Experimental results

CrNbSi (Fe2P type, P-62m, Z = 3) | measured | volume of the conventional unit cell 126.4 Å³, or 14.05 Å³ per atom
Sr2H8IrO8 (P21/c, Z = 2, 296 K, diffraction) | measured | volume of the conventional unit cell 363 Å³, or 9.55 Å³ per atom